Computed values

Q: What does LDA give for Mg3Zr [P-6m2]?
A: The density of states within about 0.2 eV of the Fermi level is 0.533 states/eV per atom and the mean Fermi velocity is 4.773 10⁵ m/s.

Q: What does r²SCAN+rVV10 give for the NiPtBi2(11-20) surface [P-3m1] (6.4 Å film) (remark: doubtful)?
A: The density of states within about 0.2 eV of the Fermi level is 0.602 states/eV per atom.

Task: estimate the r2SCAN result for Sr2Si3Al [P-6m2] (on the lattice of Sr2Ga3Al) (remark: doubtful).
Answer: density of states within about 0.2 eV of the Fermi level 0.449 states/eV per atom

Task: estimate the BEEF-vdW result for Y2TeSe [R3m] (-0.75% uniaxial strain along [11-20]).
Answer: density of states within about 0.2 eV of the Fermi level 0.217 states/eV per atom, energy relative to the unstrained cell 0.385 meV/atom and uniaxial stress, positive in tension -0.563 GPa

Q: What does HISS give for Sc2Zn3Ge [R-3m]?
A: The density of states within about 0.2 eV of the Fermi level is 0.400 states/eV per atom, the shear modulus (Hill average) is 48.93 GPa, the Young's modulus (Hill average) is 123.1 GPa, the elastic constant C11 is 172.7 GPa, the elastic constant C12 is 56.11 GPa and the elastic constant C13 is 66.29 GPa.

Q: What does r2SCAN give for rock salt chromium(III) nitride [Fm-3m] (remark: not the ground state)?
A: The density of states within about 0.2 eV of the Fermi level is 0.434 states/eV per atom, the mean Fermi velocity is 2.337 10⁵ m/s, the spin polarisation near the Fermi level is 82.73 % and the largest spin moment on one atom is 2.866 μB.
Measurements on it find an ordered moment of 2.4 μB (for Cr, in the orthorhombic phase below the Néel point, by neutron diffraction).

Q: What does PBEsol give for MgLa2Y [P4mm] (+0.8% biaxial strain in the (001) plane)?
A: The density of states within about 0.2 eV of the Fermi level is 1.257 states/eV per atom, the mean Fermi velocity is 2.851 10⁵ m/s, the energy relative to the unstrained cell is 0.294 meV/atom and the mean in-plane stress, positive in tension is 0.216 GPa.

Task: estimate the MS-PBEl result for Ir2InGe [P4/mmm].
Answer: density of states within about 0.2 eV of the Fermi level 0.259 states/eV per atom and mean Fermi velocity 7.832 10⁵ m/s